crystal  space group  system  functional  result  experimental value
MgAg$_6$Sn  Pmm2  spin-orbit: if heavy  Ziman's formula (on r2SCAN's electron-phonon coupling, with PBEsol's spin-orbit correction)  rise of the phonon-limited resistivity with temperature at 300 K in r2SCAN, with any correction for spin-orbit coupling 0.345 % per K  -
Ba$_3$Sr$_3$Bi$_2$SbCl$_3$  Cm  -  HISS  volume 38.6 Å³ per atom  -
RbCoTeO$_6$  P312  -  r2SCAN+U  hole mass (in the ab plane) 2.1 m_e; hole mass (along c) 15 m_e  -
Zn2TeSe  Cm  +2.4% biaxial strain in the (001) plane  MACE-MPA-0 (machine-learned potential)  energy relative to the unstrained cell 2.915 meV/atom; mean in-plane stress, positive in tension 0.590 GPa  -
BeAl$_2$S$_4$  I$\bar{4}$2m  temperature: 300, grain: 20  Boltzmann equation in PET-MAD, on a structure that the potential relaxed and DFT didn't  mean lattice thermal conductivity in grains of 20 nm at 300 K by the Boltzmann equation in a learned potential 5.65 W/(m K)  -
MgCdTe$_2$  P3m1  -  HSE06 + spin-orbit coupling  undoped conductivity over relaxation time (a, 900 K) 0.0012 ×10¹⁸ per Ω m s; undoped conductivity over relaxation time (c, 900 K) 0.00088 ×10¹⁸ per Ω m s  -
Y2Ni4RuGa3  P-4m2  -  r2SCAN  formation energy -0.50 eV per atom  -
Ag3AsS4  Pmn21  -  HSE06  lattice constant a 7.910 Å; lattice constant b 6.990 Å; lattice constant c 6.656 Å; density 4.754 g/cm³; mean distance to the nearest neighbour 2.319 Å; shortest distance from Ag to its first shell of neighbours 2.540 Å  a = 7.801, b = 6.973, c = 6.567 Å (diffraction, on the paper's own axes)
CsRb$_2$Ga$_3$F$_{12}$  R$\bar{3}$m  -  r2SCAN  hole mass (in the ab plane) 9.2 m_e; hole mass (along c) 31 m_e  -
Ce1 O4 Pb1 Rb2  P2/m, No. 10  -  r2SCAN  volume 18.9 Å³ per atom  -
TlBiCoF$_6$  P3  -  HSE06  sizes of the largest moments within atomic spheres (Co) 2.65 μB  -
Sc$_6$RhSb$_2$  P$\bar{6}$2m  -  r2SCAN  interband ε2 (0.5 eV) 51; interband ε2 (0.75 eV) 35; interband ε2 (1 eV) 30; interband ε2 (1.25 eV) 29; interband ε2 (1.5 eV) 19; interband ε2 (2 eV) 11  -
Na$_3$GaI$_4$  I4/mmm  uniaxial [110] strain of +1.5%  MS2  computed smallest direct gap 2.328 eV  -
MgZnSe2  R3m  -  PBEsol  mean electron effective mass 0.13 electron masses  -
MgHfN$_2$  Pnma  300 K  r2SCAN  frequency below which heat is carried in 100 nm grains (50%) 94 cm-1; frequency below which heat is carried in 100 nm grains (90%) 201 cm-1  -
SrMgInSn$_2$  I$\bar{4}$m2  -  r2SCAN  states at the Fermi level per eV per atom of its element (Sr 4d) 0.23; states at the Fermi level per eV per atom of its element (In 5s) 0.073; states at the Fermi level per eV per atom of its element (In 5p) 0.21; states at the Fermi level per eV per atom of its element (Sn 5s) 0.057; states at the Fermi level per eV per atom of its element (Sn 5p) 0.43  -